Simulation summary

rock-salt MgS, at 15 gigapascals | PBE | mean linear thermal expansion coefficient at 300 K 7.863 10⁻⁶/K | mean Grüneisen parameter at 300 K 1.337 | heat capacity at constant pressure at 300 K 43.18 J/(mol K) | entropy at 298.15 K 42.24 J/(mol K); vs observed: MgS (Fm-3m) at ambient pressure: heat capacity = 45.6 J/(mol K) (298.15 K, evaluated compilation), standard entropy = 50.33 J/(mol K) (298.15 K); MgS (cubic, Fm-3m) at ambient pressure: linear thermal expansion coefficient = 14.6 10⁻⁶/K
rock-salt RbF in Fm-3m | PBEsol | mean linear thermal expansion coefficient at 300 K 34.66 10⁻⁶/K | mean Grüneisen parameter at 300 K 1.667 | heat capacity at constant pressure at 300 K 50.62 J/(mol K) | entropy at 298.15 K 80.92 J/(mol K); vs observed: linear thermal expansion coefficient = 34 10⁻⁶/K (NaCl structure, 298 K, dilatometer), Grüneisen parameter = 1.4 (298 K, thermodynamic Grüneisen parameter), heat capacity = 12.6 cal/(mol K) (298 K), standard entropy = 75 J/(mol K) (cubic, 298 K)
CuBeSi in F-43m | r2SCAN, harmonic, at constant volume | harmonic heat capacity at 298 K by r2SCAN 63.6 J/(mol K)
Cu3PoS3Cl in R3m, element: Cu | PBEsol, harmonic, at constant volume | harmonic heat capacity at 298 K by PBEsol 185.6 J/(mol K)
Cu5Ca in No. 191 | PBEsol | lowest optical phonon at the zone centre (negative if imaginary) 104.2 cm⁻¹ | mean linear thermal expansion coefficient at 300 K 14.46 10⁻⁶/K | mean Grüneisen parameter at 300 K 1.661 | heat capacity at constant pressure at 300 K 146.46 J/(mol K) | entropy at 298.15 K 203.58 J/(mol K)
Pd in No. 225, at 4 gigapascals | PBEsol | mean linear thermal expansion coefficient at 300 K 9.337 10⁻⁶/K | mean Grüneisen parameter at 300 K 2.172 | heat capacity at constant pressure at 300 K 25.42 J/(mol K) | entropy at 298.15 K 35.05 J/(mol K); vs observed: Pd (Fm-3m) at ambient pressure: linear thermal expansion coefficient = 12 10⁻⁶/K (mean, within about 25-1000 C), standard entropy = 37.57 J/(mol K) (298.15 K); Pd (fcc, Fm-3m) at ambient pressure: Grüneisen parameter = 2.23, heat capacity = 26.3 J/(mol K)
B2 RuTi | PET-OMAD-S (machine-learned potential) | mean linear thermal expansion coefficient at 300 K 7.760 10⁻⁶/K | mean Grüneisen parameter at 300 K 1.787 | heat capacity at constant pressure at 300 K 46.16 J/(mol K) | entropy at 298.15 K 53.68 J/(mol K)
Sn2BeTa6 in No. 189, element: Sn | PBEsol, harmonic, at constant volume | harmonic heat capacity at 298 K by PBEsol 205.2 J/(mol K)
InCsSiTe4 in No. 3, element: In | PET-OMAD, harmonic (on a structure that the potential relaxed and DFT didn't) | ratio of the lowest phonon gap's upper edge to its lower (1 if there is no gap) by a learned potential 1.18 | zero-point energy by a learned potential 22.3 meV per atom | vibrational entropy at 298 K by a learned potential 331.1 J/(mol K) | harmonic heat capacity at 298 K by a learned potential 166.6 J/(mol K) | mean frequency of In's vibrations by a learned potential 111 cm⁻¹ | root-mean-square displacement of In along one axis at 298 K by a learned potential 0.153 Å
LiKSe in No. 129 | PBEsol | lowest optical phonon at the zone centre (negative if imaginary) 91.33 cm⁻¹ | mean linear thermal expansion coefficient at 300 K 27.97 10⁻⁶/K | thermal expansion coefficient across the c axis at 300 K 29.21 10⁻⁶/K | thermal expansion coefficient along the c axis at 300 K 25.50 10⁻⁶/K | mean Grüneisen parameter at 300 K 1.364 | heat capacity at constant pressure at 300 K 71.70 J/(mol K)
AlBNP in No. 156 | PET-OMAD-S (machine-learned potential) | lowest optical phonon at the zone centre (negative if imaginary) 169.0 cm⁻¹ | mean linear thermal expansion coefficient at 300 K 3.386 10⁻⁶/K | thermal expansion coefficient across the c axis at 300 K 3.979 10⁻⁶/K | thermal expansion coefficient along the c axis at 300 K 2.201 10⁻⁶/K | mean Grüneisen parameter at 300 K 0.734 | heat capacity at constant pressure at 300 K 63.28 J/(mol K)
ZrHfN2 in No. 123 | PBEsol | mean linear thermal expansion coefficient at 300 K 6.104 10⁻⁶/K | mean Grüneisen parameter at 300 K 1.808 | heat capacity at constant pressure at 300 K 79.96 J/(mol K) | entropy at 298.15 K 81.60 J/(mol K)
half-Heusler NiScSb | PBEsol | lowest optical phonon at the zone centre (negative if imaginary) 204.4 cm⁻¹ | mean linear thermal expansion coefficient at 300 K 9.758 10⁻⁶/K | mean Grüneisen parameter at 300 K 1.598 | heat capacity at constant pressure at 300 K 70.65 J/(mol K) | entropy at 298.15 K 89.85 J/(mol K)
VTlI4 in No. 2 | a learned potential, harmonic, on a structure that the potential relaxed and DFT didn't | ratio of the lowest phonon gap's upper edge to its lower (1 if there is no gap) by a learned potential 1.07 | zero-point energy by a learned potential 16.8 meV per atom | vibrational entropy at 298 K by a learned potential 312.6 J/(mol K)
Zn12Nd2CaBa3 in No. 44 | a learned potential, harmonic, on a structure that the potential relaxed and DFT didn't | ratio of the lowest phonon gap's upper edge to its lower (1 if there is no gap) by a learned potential 1 | zero-point energy by a learned potential 19.8 meV per atom | vibrational entropy at 298 K by a learned potential 790 J/(mol K)
Sn3Ni4Hf4Ge in No. 215 | PET-OMAD-S (machine-learned potential) | mean linear thermal expansion coefficient at 300 K 8.760 10⁻⁶/K | mean Grüneisen parameter at 300 K 1.573 | heat capacity at constant pressure at 300 K 286.3 J/(mol K) | entropy at 298.15 K 399.8 J/(mol K)